| Compound | Symmetry | lab value | Theory | Longitudinal sound speed [km/s] | Transverse sound velocity [km/s] | Characteristic Debye temperature Θ [K] |
|---|---|---|---|---|---|---|
| YAuGe | P6_3mc | Debye temperature = 289 K (calorimetric, T^3 term of the low-temperature specific heat) | DFT-LDA | 4.31 | 2.35 | 289 |